Mg4Ag3AuSb4 in I-4c2 | HSE06 | calculated smallest valence-to-conduction band separation at the same k-point: 0.37 eV
In2SeS2 in Cm | HSE06 | calculated smallest valence-to-conduction band separation at the same k-point: 1.76 eV
α-ZrW2O8, using the r²SCAN-relaxed structure | G₀W₀@r2SCAN, plus r2SCAN's shift by spin-orbit coupling | calculated smallest valence-to-conduction band separation at the same k-point: 6.04 eV [measured: optical gap 4.0 eV (at an unstated temperature)]
Sr2Fe2As2N in C2/m | HSE06 | calculated smallest valence-to-conduction band separation at the same k-point: 1.27 eV